First-principles data

r²SCAN+rVV10 gives PbZrF<sub>8</sub> (Pc) a formation energy of -3.09 eV/atom. r²SCAN+rVV10 predicts that ClOF<sub>3</sub> (Cm) has a formation energy of -0.57 eV/atom. DFT (PBE) gives B2 PdAl (Pm-3m) (spin polarization neglected) a formation energy of -0.86 eV/atom. When PdAl (phase not stated) is measured, the formation enthalpy is -39 kcal/mol (298 K). HSE06 hybrid DFT gives CaHBO<sub>3</sub> (P2<sub>1</sub>) a formation energy of -2.48 eV/atom. r2SCAN meta-GGA gives CaN (R-3m) a formation energy of -0.44 eV/atom. r2SCAN meta-GGA gives Li<sub>2</sub>Al<sub>2</sub>SiS<sub>6</sub> (Fdd2) a formation energy of -1.24 eV/atom. r2SCAN meta-GGA predicts that ordered PdIn<sub>0.5</sub>Ga<sub>0.5</sub> (P4/mmm) has a formation energy of -0.57 eV/atom. r2SCAN meta-GGA gives Rb<sub>2</sub>CrSiTe<sub>4</sub> (I222) a formation energy of -0.65 eV/atom. HSE06 hybrid DFT predicts that Ca<sub>2</sub>TiSiO<sub>6</sub> (I4/m) has a formation energy of -3.12 eV/atom. DFT (PBEsol) gives MnFe<sub>2</sub>Pd<sub>4</sub>Ni<sub>5</sub> (Pmmm) a formation energy of -0.08 eV/atom. DFT (PBEsol) predicts that Ti<sub>2</sub>Ag (I4/mmm) (remark: doubtful: it includes the strain energy of another functional's geometry) has a formation energy of -0.07 eV/atom. Experiment gives it a formation enthalpy of -6.901 kJ/mol (powder, direct synthesis calorimetry). r2SCAN meta-GGA predicts that BaPbTi2O6 (R3m) has a formation energy of -2.97 eV/atom. DFT (PBE) gives Ba<sub>2</sub>MnNbO<sub>6</sub> (I4/mmm) a formation energy of -2.62 eV/atom. r2SCAN meta-GGA gives CsBaRh<sub>4</sub>Ge<sub>4</sub> (Cmmm) a formation energy of -0.63 eV/atom. r²SCAN+U predicts that Cr<sub>3</sub>F<sub>7</sub> (P-1) has a formation energy of -2.79 eV/atom. DFT (PBE) gives CsSn(CO<sub>3</sub>)F (P-6m2) a formation energy of -1.73 eV/atom. r²SCAN+rVV10 predicts that NaInTe2 (Pna21) has a formation energy of -0.70 eV/atom. r2SCAN meta-GGA gives AgC<sub>2</sub>O<sub>2</sub> (C2/m) a formation energy of -0.38 eV/atom. r2SCAN meta-GGA gives BaRhSbF (P4/nmm) (no spin) a formation energy of -2.08 eV/atom. r2SCAN meta-GGA gives ordered Na<sub>0.5</sub>Li<sub>1.5</sub>Bi (P6<sub>3</sub>/mmc) a formation energy of -0.51 eV/atom. r²SCAN+rVV10 predicts that Ba<sub>2</sub>AgS<sub>2</sub>I<sub>2</sub> (I4/mmm) has a formation energy of -1.68 eV/atom. r²SCAN+rVV10 gives Bi<sub>2</sub>GeTeSe<sub>3</sub> (R3m) a formation energy of -0.31 eV/atom. vdW-DF-cx gives NbO<sub>2</sub>I (Ama2) a formation energy of -2.08 eV/atom. r2SCAN meta-GGA predicts that Mn3AuZn (I4mm) has a formation energy of -0.21 eV/atom. r2SCAN meta-GGA gives HfIr3 (Pm-3m) a formation energy of -0.85 eV/atom. SevenNet-0 (machine-learned potential) predicts that PtIn2 (Fm-3m) has a formation energy of -0.50 eV/atom. r²SCAN+U gives Cs<sub>2</sub>NiPdCl<sub>6</sub> (P-3m1) a formation energy of -1.45 eV/atom. DFT (PBE) gives Mn<sub>6</sub>Rh<sub>5</sub>Pt<sub>5</sub>Zn<sub>4</sub> (P4/m) a formation energy of -0.38 eV/atom. rev-vdW-DF2 gives BSF (P3m1) a formation energy of -1.52 eV/atom. DFT (PBEsol) predicts that TaRuCN (P3m1) has a formation energy of -0.20 eV/atom. r²SCAN+U predicts that K<sub>2</sub>FeVF<sub>6</sub> (I4/mmm) has a formation energy of -2.93 eV/atom. r2SCAN meta-GGA predicts that Mn<sub>3</sub>ScCr<sub>2</sub>O<sub>9</sub> (P6<sub>3</sub>cm) has a formation energy of -2.44 eV/atom.